LuCo3Cr4O12 (#204) | r2SCAN | bulk modulus 230 GPa
Ag2Ga2Te3Se (#5), (11-1) surface, terminated by AgTe over GaTe, from the bulk band edges | HSE06 | surface electron affinity 4.2 eV
Co7Pt (#225) | r2SCAN | largest atomic moment 2.04 μB | magnetisation 1.74 T | size of the spin polarisation at Fermi level 68 % | lead of parallel spins over the best other order 126 meV per magnetic atom
InSbO3 (#148) | r2SCAN+rVV10 | mean electron effective mass 1.40 m_e
CoRu4Ga5 (#123) | r2SCAN | states at the Fermi level per eV per atom of its element (Co 3d) 0.72 | states at the Fermi level per eV per atom of its element (Ru 4d) 1.55 | states at the Fermi level per eV per atom of its element (Ga 4s) 0.008 | states at the Fermi level per eV per atom of its element (Ga 4p) 0.13
LaAuInGa2 (#44) | PET-MAD-S 1.6 (machine-learned potential) | formation energy -0.7 eV/atom
Li2AcPuF8 (#82) | r2SCAN+U | volume 14 Å³/atom
rock-salt NaBr | PBE | calculated band gap 4.1 eV; vs measured: band gap = 7.1 eV
Ag2NiGaF7 weberite | HSE06 | sizes of the largest moments within atomic spheres (Ni) 1.76 μB
ZrVAl (Amm2) | r2SCAN | formation energy -0.3 eV/atom
Ta2O3(SeO4)2 (#166) | r2SCAN and r2SCAN+rVV10 (remark: has imaginary modes) | electronic permittivity 3.82 | refractive index 1.95 | birefringence 0.145 | reflectance below the gap 0.104 | electronic polarisability 24.6 Å³ per formula unit | highest polar longitudinal frequency 1085 cm-1
La2PdAgZn4 (#38) | r2SCAN | field gradient Vzz (Pd) 16.5 ×10²¹ V/m² | field gradient's asymmetry (Pd) 0.10 | quadrupole coupling size (Pd) 264 MHz | highest NQR line (Pd) 79.1 MHz | field gradient Vzz (Ag) 14.7 ×10²¹ V/m² | field gradient's asymmetry (Ag) 0.19
RaInO6I (#149) | GAM | lowest optical phonon at the zone centre (negative if imaginary) 76.34 cm⁻¹ | mean electronic relative permittivity 3.345 | long-wavelength refractive index (mean over directions) 1.829
rock-salt InP (Fm-3m) | r2SCAN | unscreened plasma energy of free electrons 6.16 eV | lowest plasmon 1.41 eV | width of clear window above plasmon 0.36 eV | sunlight absorbed by an opaque piece 43 % | daylight through a 10 nm film 20 % | mean interband ε2 from 800 to 2500 nm 0.74
VCrGe2 (#62), spin-restricted | r2SCAN | formation energy 0.0 eV/atom
MoRh2Pd (Pmmn) | r2SCAN | shear modulus 105 GPa | Young's modulus 280 GPa | Poisson ratio 0.33 | density 11.9 g/cm³ | hydrostatic bulk modulus 272 GPa | universal anisotropy index 0.17